Q: What does r²SCAN give for Ge5SnS5Se (P3m1) (at 1.5 GPa)?
A: The average volume per atom is 21.2 A^3/atom.

Task: estimate the r²SCAN result for NdLuSc2O6 (Pmc2_1).
Answer: average volume per atom 12.4 A^3/atom

Task: estimate the r2SCAN+rVV10 result for Rb2Ag2US4 (C2/m).
Answer: average volume per atom 25.2 A^3/atom

Q: What does LDA give for CdSbP (C2) (uniaxially strained by +1.5% along [100])?
A: The average volume per atom is 25.5 A^3/atom.

Q: What does HSEsol give for Tl2Nb3Br9 (C2/m)?
A: The average volume per atom is 29.1 A^3/atom.
In experiments on Tl2Nb3Br9 (C2/m), the volume is 28.82 Å³/atom (diffraction).

Task: estimate the r2SCAN+rVV10 result for CdSb2O4 (C2/m).
Answer: average volume per atom 15.9 A^3/atom

Q: What does r²SCAN give for Zr2Co (C2/m)?
A: The average volume per atom is 18.7 A^3/atom.
In the lab, Zr2Co (I4/mcm) shows a volume of 18.62 Å³/atom (diffraction).

Task: estimate the r2SCAN+rVV10 result for Tl2PuI4Br2 (C2/m).
Answer: average volume per atom 38.9 A^3/atom

Task: estimate the r²SCAN result for Zr8O15 (Pmm2).
Answer: average volume per atom 11.7 A^3/atom

Q: What does OFR2 give for MnSi2 (Fm-3m)?
A: The average volume per atom is 13.8 A^3/atom.

Q: What does WC give for CaHgI2 (R-3m) (remark: doubtful: it relaxed to a cell whose proportions differ from the given one's by over 8%)?
A: The average volume per atom is 37.2 A^3/atom.

Task: estimate the PBEsol result for Co4Si (I4/m) (uniaxially strained by -1.5% along [001]).
Answer: average volume per atom 10.2 A^3/atom

Task: estimate the r²SCAN result for Zr2N (I4_1/amd).
Answer: average volume per atom 16.4 A^3/atom

Task: estimate the AM05 result for Ni2TiAl (Fm-3m).
Answer: average volume per atom 12.4 A^3/atom

Task: estimate the r2SCAN+rVV10 result for cesium sodium indium chloride (Fm-3m).
Answer: average volume per atom 28.6 A^3/atom

Q: What does r²SCAN give for LaAu12 (I4/mmm)?
A: The average volume per atom is 19.4 A^3/atom.

Task: estimate the r²SCAN result for sulvanite-type Cu3TaS4 (P-43m).
Answer: average volume per atom 20.7 A^3/atom

Q: What does r2SCAN+rVV10 give for C30H22F10N2O4 (P-1)?
A: The average volume per atom is 9.7 A^3/atom.

Q: What does r2SCAN+rVV10 give for BaGaBi (P3m1)?
A: The average volume per atom is 33.4 A^3/atom.

Q: What does r2SCAN+rVV10 give for Cs6SnO (R3m)?
A: The average volume per atom is 53.9 A^3/atom.

Q: What does PET-OMat-S (machine-learned potential) give for Pt2NiCu9 (Cmmm) ((001) biaxial strain, ε = +3%)?
A: The average volume per atom is 12.6 A^3/atom.

Task: estimate the r2SCAN+rVV10 result for Cs3Cu2NpBr9 (C2/m).
Answer: average volume per atom 31.9 A^3/atom

Task: estimate the MACE-MPA-0 (machine-learned potential) result for Hf3N2 (R-3c).
Answer: average volume per atom 14.0 A^3/atom

Task: estimate the r²SCAN result for AuCuF6 (R-3).
Answer: average volume per atom 14.0 A^3/atom